Computed values

Compound & Space group & Functional & Remark & Result & measured \\
\hline
sodium silver fluoride NaAgF₄ & I4/mcm & DFT-HSE06 & - & clamped-ion dielectric permittivity ε(∞) 2.52; index of refraction (n) 1.59; Δn 0.064; below-gap reflectance 0.052; electronic polarizability 6.36 Å³ per formula unit & - \\
Bi3W2SbO12 & P1 & DFT-HSE06 & - & clamped-ion dielectric permittivity ε(∞) 5.33; index of refraction (n) 2.31; Δn 0.069; below-gap reflectance 0.156; electronic polarizability 35.2 Å³ per formula unit & - \\
C7H3KN2O6 & C2/c & DFT-HSE06 & - & clamped-ion dielectric permittivity ε(∞) 2.67; index of refraction (n) 1.63; Δn 0.348; below-gap reflectance 0.058; electronic polarizability 18.4 Å³ per formula unit & - \\
barium lutetium oxide Ba₂Lu₂O₅ & P4/mmm & DFT-HSE06 & - & clamped-ion dielectric permittivity ε(∞) 3.76; index of refraction (n) 1.94; Δn 0.022; below-gap reflectance 0.102; electronic polarizability 17.7 Å³ per formula unit & - \\
Y₂ZnSe₄ spinel & - & DFT-HSE06 & - & clamped-ion dielectric permittivity ε(∞) 6.39; index of refraction (n) 2.53; Δn 0.000; below-gap reflectance 0.187; electronic polarizability 28.5 Å³ per formula unit & - \\
bismuth indium selenide BiInSe₃ & R3m & r²SCAN and r²SCAN+rVV10 & - & clamped-ion dielectric permittivity ε(∞) 12.0; ionic dielectric constant ε_ion 26.7; index of refraction (n) 3.47; Δn 0.503; below-gap reflectance 0.305; electronic polarizability 25.5 Å³ per formula unit & - \\
yttrium manganese niobium oxide YMnNbO₆ & Cm & HSE06, on the structure from r²SCAN & - & clamped-ion dielectric permittivity ε(∞) 4.87 & - \\
SrFe₂(SeO₃)₄ & P2/m & DFT-HSE06 & - & clamped-ion dielectric permittivity ε(∞) 3.59; index of refraction (n) 1.89; Δn 0.124; below-gap reflectance 0.096; electronic polarizability 30.5 Å³ per formula unit & - \\
RhTaO4 & I41md & DFT-r2SCAN & - & clamped-ion dielectric permittivity ε(∞) 7.58; ionic dielectric constant ε_ion 17.6; index of refraction (n) 2.75; Δn 0.079; below-gap reflectance 0.218; electronic polarizability 11.0 Å³ per formula unit & - \\
BaAu₂SnSe₃S & P1 & r²SCAN and r²SCAN+rVV10 & - & clamped-ion dielectric permittivity ε(∞) 7.13; ionic dielectric constant ε_ion 5.60; index of refraction (n) 2.67; Δn 0.407; below-gap reflectance 0.207; electronic polarizability 36.0 Å³ per formula unit & - \\
PrB3O6 & C2/c & DFT-r2SCAN & - & clamped-ion dielectric permittivity ε(∞) 3.14; ionic dielectric constant ε_ion 5.03; index of refraction (n) 1.77; Δn 0.093; below-gap reflectance 0.078; electronic polarizability 10.3 Å³ per formula unit & - \\
bismuth manganese telluride Bi₆MnTe₁₀ & R-3m & DFT-HSE06 & - & clamped-ion dielectric permittivity ε(∞) 20.8; index of refraction (n) 4.57; Δn 0.798; below-gap reflectance 0.410; electronic polarizability 119 Å³ per formula unit & - \\
yttrium niobium oxide Y₁₁Nb₃O₂₄ & P1 & DFT-HSE06 & - & clamped-ion dielectric permittivity ε(∞) 4.02; index of refraction (n) 2.01; Δn 0.055; below-gap reflectance 0.112; electronic polarizability 60.9 Å³ per formula unit & - \\
BaOsF6 & R-3 & r²SCAN and HSE06 & has imaginary modes & clamped-ion dielectric permittivity ε(∞) 2.54; index of refraction (n) 1.60; Δn 0.045; below-gap reflectance 0.053; electronic polarizability 9.31 Å³ per formula unit; highest infrared-active longitudinal optical mode frequency 616 1/cm & - \\
BaMg5Sb4 & P-3m1 & DFT-HSE06 & - & clamped-ion dielectric permittivity ε(∞) 10.0; index of refraction (n) 3.17; Δn 0.107; below-gap reflectance 0.270; electronic polarizability 51.9 Å³ per formula unit & - \\
BaGa₂Se₂S₂ & Cccm & r²SCAN and r²SCAN+rVV10 & - & clamped-ion dielectric permittivity ε(∞) 5.06; ionic dielectric constant ε_ion 3.69; index of refraction (n) 2.25; Δn 0.288; below-gap reflectance 0.148; electronic polarizability 26.0 Å³ per formula unit & - \\
chalcopyrite ZnSiP₂ & - & r²SCAN+D3 & - & clamped-ion dielectric permittivity ε(∞) 9.48 & electronic permittivity 9.26 (in the basal plane, 300 K, infrared reflectivity) \\
barium strontium sulfide BaSr₂S₃ & P-3m1 & DFT-HSE06 & - & clamped-ion dielectric permittivity ε(∞) 4.26; index of refraction (n) 2.06; Δn 0.004; below-gap reflectance 0.121; electronic polarizability 21.6 Å³ per formula unit & - \\
Ba₄B₁₁O₂₀F & Cmc2₁ & DFT-r2SCAN & has imaginary modes & clamped-ion dielectric permittivity ε(∞) 2.68; index of refraction (n) 1.64; Δn 0.014; below-gap reflectance 0.058; electronic polarizability 37.4 Å³ per formula unit; highest infrared-active longitudinal optical mode frequency 1453 1/cm & - \\
PdAu2F6 & P-1 & r²SCAN and r²SCAN+rVV10 & - & clamped-ion dielectric permittivity ε(∞) 6.33; ionic dielectric constant ε_ion 2.01; index of refraction (n) 2.52; Δn 1.384; below-gap reflectance 0.186; electronic polarizability 19.2 Å³ per formula unit & - \\
KBO₂ & R-3c & DFT-HSE06 & - & clamped-ion dielectric permittivity ε(∞) 2.27; index of refraction (n) 1.51; Δn 0.103; below-gap reflectance 0.041; electronic polarizability 4.03 Å³ per formula unit & refractive index 1.45 (hexagonal, at 589 nm, along c) \\
Cu2(AsO4)Cl & P21/m & DFT-HSE06 & - & clamped-ion dielectric permittivity ε(∞) 3.63; index of refraction (n) 1.90; Δn 0.078; below-gap reflectance 0.097; electronic polarizability 12.5 Å³ per formula unit & - \\
calcium tin vanadium oxide CaSnVO₅ & C2/c & r²SCAN+U and HSE06 & has imaginary modes & clamped-ion dielectric permittivity ε(∞) 3.81; ionic dielectric constant ε_ion 19.0; index of refraction (n) 1.95; Δn 0.118; below-gap reflectance 0.104; electronic polarizability 12.1 Å³ per formula unit & - \\
Rb₄OBr₂ & I4/mmm & DFT-HSE06 & - & clamped-ion dielectric permittivity ε(∞) 2.50; index of refraction (n) 1.58; Δn 0.024; below-gap reflectance 0.051; electronic polarizability 19.7 Å³ per formula unit & - \\
Sr4Ti5Si4O22 & C2/m & DFT-HSE06 & - & clamped-ion dielectric permittivity ε(∞) 3.71; index of refraction (n) 1.93; Δn 0.154; below-gap reflectance 0.100; electronic polarizability 48.3 Å³ per formula unit & - \\
Ga₅P₃Se₂S & Pmm2 & DFT-HSE06 & - & clamped-ion dielectric permittivity ε(∞) 7.46; index of refraction (n) 2.73; Δn 0.041; below-gap reflectance 0.215; electronic polarizability 39.4 Å³ per formula unit & - \\
Ba₂YCu₂InO₇ & P4/mmm & DFT-HSE06 & - & clamped-ion dielectric permittivity ε(∞) 4.65; index of refraction (n) 2.16; Δn 0.150; below-gap reflectance 0.134; electronic polarizability 24.1 Å³ per formula unit & - \\
strontium indium phosphide SrIn₂P₂ & R-3m & r²SCAN and r²SCAN+rVV10 & - & clamped-ion dielectric permittivity ε(∞) 10.1; ionic dielectric constant ε_ion 5.91; index of refraction (n) 3.17; Δn 0.153; below-gap reflectance 0.271; electronic polarizability 23.4 Å³ per formula unit & - \\
27H-SiC & P3m1 & DFT-HSE06 & - & clamped-ion dielectric permittivity ε(∞) 6.46; index of refraction (n) 2.54; Δn 0.039; below-gap reflectance 0.189; electronic polarizability 3.18 Å³ per formula unit & SiC (phase not stated): electronic permittivity 6.7 (table mostly at 300 K), size of the birefringence 0.043 (visible); SiC (β (cubic)): refractive index 2.63 (at 671 nm, approximate) \\
BiTeO₄ & C2 & DFT-HSE06 & - & clamped-ion dielectric permittivity ε(∞) 5.02; index of refraction (n) 2.24; Δn 0.150; below-gap reflectance 0.147; electronic polarizability 11.5 Å³ per formula unit & - \\
strontium manganese oxide SrMnO₃ & Pm-3m & DFT-HSE06 & - & clamped-ion dielectric permittivity ε(∞) 7.28; index of refraction (n) 2.70; Δn 0.000; below-gap reflectance 0.211; electronic polarizability 8.85 Å³ per formula unit & electronic permittivity 7.6 (cubic perovskite, ceramic, 300 K, infrared reflectivity above the phonon frequencies) \\
indium molybdenum oxide In₆MoO₁₂ & R-3 & DFT-HSE06 & - & clamped-ion dielectric permittivity ε(∞) 4.78; index of refraction (n) 2.19; Δn 0.071; below-gap reflectance 0.139; electronic polarizability 31.1 Å³ per formula unit & - \\